Electron affinity
- thallium: 0.32 eV
- lead: 0.36 eV
- bismuth: 0.94 eV
- astatine: 2.42 eV